* Sc2HfN (space group Immm): DFT-r2SCAN electronic DOS in a window of about ±0.2 eV centered on the Fermi energy 0.736 states/eV per atom, average Fermi velocity 2.820 10⁵ m/s
* Ru2Rh4Pt3 (space group C2/m): DFT-r2SCAN electron occupation of the 4d subshell per ruthenium atom 7.1, occupied Ru 4d band center relative to the Fermi level -3.29 eV, electron occupation of the 4d subshell per rhodium atom 8.2, occupied Rh 4d band center relative to the Fermi level -3.03 eV, electron occupation of the 5d subshell per platinum atom 8.8, occupied Pt 5d band center relative to the Fermi level -4.07 eV
* InAl3P2As2 (space group Amm2), +3.6% uniaxial strain along [100]: DFT-r2SCAN lowest zone-center optical phonon frequency (negative if imaginary) 61.60 cm⁻¹, directionally averaged lattice thermal conductivity κL at room temperature 27.60 W m-1 K-1, κl,avg (300 K, no isotope scattering) 27.65 W m-1 K-1
* LiTlGeF6 (space group F-43m): HSE06@PBE calculated energy band gap 5.7 eV
* MgHg2Se2S (space group Cmc21): r2SCAN+rVV10 and r2SCAN maximum longitudinal piezoelectric coefficient e33* 0.37 C m⁻², longitudinal piezoelectric d constant maximised over direction 10.2 pC/N, largest piezoelectric shear constant d 24.6 pC/N, unsigned hydrostatic piezo coefficient dh 0.7 pC/N, maximum longitudinal piezoelectric voltage coefficient g33* 79.3 mV m/N, largest squared thickness coupling factor 1.1 %
* HfMnGe (space group P-62m): DFT-r2SCAN mean atomic volume 17 Å³/atom
* TiGaSi (space group Cmcm), +1.2% isotropic strain within the (001) plane: DFT-PBEsol calculated energy band gap 0.0 eV
* WSeS (space group R3m), carriers: electrons: a model fitted to full electron-phonon transport (PBEsol, on bands fitted to HSE06's, with spin-orbit coupling) (remark: not converged) n-type PF_max (averaged over directions, model fitted to full electron-phonon matrix elements) 68 μW/(cm K²)
* Ba2CeSbO6 (space group C2/m): DFT-HSE06 highest Ce on-site moment magnitude within atom-centered spheres 0.93 Bohr magnetons
* a-Hf33.33O66.67, Yb(Hf) defect, mean across sites: DFT-r2SCAN (remark: the same calculation in HSE06 failed its lab check; a learned potential made the glass) (0/-) thermodynamic transition level above the valence band edge 0.31 eV, (-/2-) thermodynamic transition level above the valence band edge 3.41 eV
* NbOI2 (space group C2/m): r2SCAN+D3(BJ) calculated minimum direct band gap 0.941 eV
* MgHgSe2 (space group R3m): HSE06 with spin–orbit coupling equilibrium electron-hole pair density of the undoped crystal at 600 K 7.4e+14 per cm³, equilibrium electron-hole pair density of the undoped crystal at 900 K 4.1e+16 per cm³
* ScF3 (space group P6322): DFT-r2SCAN compression modulus 42 GPa [observed: ScF3 (Pm-3m): bulk modulus = 60 GPa (powder, high-pressure diffraction in silicone oil)]
* W2Fe5SiB2 (space group P4/mbm): DFT-r2SCAN net spin moment 0.0 μB per atom
* Rh4Ge3As (space group Pm): DFT-r2SCAN R(450 nm) 48 %, R(550 nm) 52 %, R(633 nm) 50 %, R(650 nm) 50 %
* C8H3Cl2FN2 (space group P21/c): r2SCAN+rVV10 calculated minimum vertical gap between the valence and conduction bands 2.99 eV